Computed values

[PBEsol] AlB2-type yttrium diboride (space group P6/mmm), at 12 GPa: cell volume per atom = 11 Å3/atom; vs experiment: YB2 (P6/mmm) at ambient pressure: volume 11.98 Å³/atom (diffraction)
[r²SCAN+rVV10] 2H delafossite copper indium oxide, -2.4% biaxial strain in the (0001) plane: lowest optical phonon frequency at Γ (imaginary shown as negative) = 37.01 cm⁻¹
[MACE-MPA-0+D3(BJ) (machine-learned potential)] arsenic triselenide (space group P21/c), freestanding sheet, 2 layers: cleavage energy Ecl = 0.3 J m⁻²
[phonons at Γ and the response to a field (r²SCAN)] potassium plumbite (space group P-1): static relative permittivity supplied to AMSET = 7.6, effective PO phonon energy ħω_PO = 33 meV
[r²SCAN+rVV10] gallium monoxide (space group P63/mmc): ρ_calc = 5.62 g/cc, decomposition energy (negative if stable) = 143 meV/atom, E_coh = 4.59 eV per atom
[revPBE] AuCuSn2 (space group P-3m1): lowest optical phonon frequency at Γ (imaginary shown as negative) = 82.12 cm⁻¹
[r2SCAN] Br2FK (space group Pmc21), gap: HSE06, wavelength: 589, thickness: 500: calculated Kane parameter Ep for the transition across the lowest direct bandgap = 0.00 eV
[r²SCAN+rVV10] AlCaI3Te (space group P21/m): ρ_calc = 4.20 g/cc, decomposition energy (negative if stable) = 91 meV/atom, E_coh = 3.29 eV per atom
[r2SCAN] AsLi5Se4 (space group P21/m): magnetization M = 0.0 μB per atom
[r2SCAN] Bi2Li3Pt2 (space group P-4m2): cell volume per atom = 19 Å3/atom
[r²SCAN+rVV10] SrCaSi (space group Pnma): ρ_calc = 2.88 g/cc, decomposition energy (negative if stable) = -19 meV/atom, E_coh = 3.55 eV per atom
[HSE06] CuGaCl4 (space group P-42c): calculated Eg = 3.8 eV